Simulation summary

formula; symmetry; system; functional; mean atomic volume [Å3/atom]; observed
brannerite-type zinc metavanadate; -; -; r2SCAN; 11; ZnV2O6 (C2): volume 11.07 Å³/atom (diffraction)
C6H4F4Br2Bi2; No. 2; -; r2SCAN+D3(BJ); 18; -
AuCaScSe3; No. 11; -; PET-OMAD-S (machine-learned potential); 22; -
NbP2Si2Zr; No. 99; -; MS-PBEl; 16; -
Ta2V2WMo; P4mm; -; PBEsol; 15; -
Cl6Fe2H; No. 2; -; r2SCAN+U+rVV10; 24; -
Ga2Mg2O5; No. 160; -; SevenNet-l3i5 (machine-learned potential); 11; -
CoIr2NiSi2; No. 82; -; PET-OMat-S (machine-learned potential); 14; -
MgP2Rb4; No. 166; -; r2SCAN+SOC; 41; -
AlAuNiZr; No. 164; -; HSE12s+SOC; 16; -
Ag3Ca6CuMg2; No. 107; -; r2SCAN; 27; -
alpha-AuTi; -; -; PBEsol; 16; AuTi (Pm-3m): volume 17.23 Å³/atom (diffraction)
CrPt6Au; P4/mmm; -; r2SCAN; 15; -
Bi2O6SrZr; No. 146; -; SevenNet-0 (machine-learned potential); 16; -
Fr2NbO12Te3; No. 166; -; r2SCAN; 16; -
LaMn4O12Sr3; No. 111; -; r2SCAN+U; 11; -
AlBiF6; No. 148; -; r2SCAN; 14; -
TiB; Pnma; +1.5% uniaxial strain along [100]; r2SCAN; 11; unstrained TiB (Pnma): volume 10.67 Å³/atom (diffraction)
La5PdTe2; Pbam; -; r2SCAN+rVV10; 31; -
AlIr; No. 198; -; BEEF-vdW; 14; -
YPtSb; F-43m; -; HSE06; 24; volume 23.05 Å³/atom (diffraction)
Ag5La4Y; No. 123; -; r2SCAN; 27; -
Pt2S6Sn; No. 12; -; r2SCAN+rVV10; 21; -
Ba3Ga2Zn; No. 65; -; r2SCAN; 34; -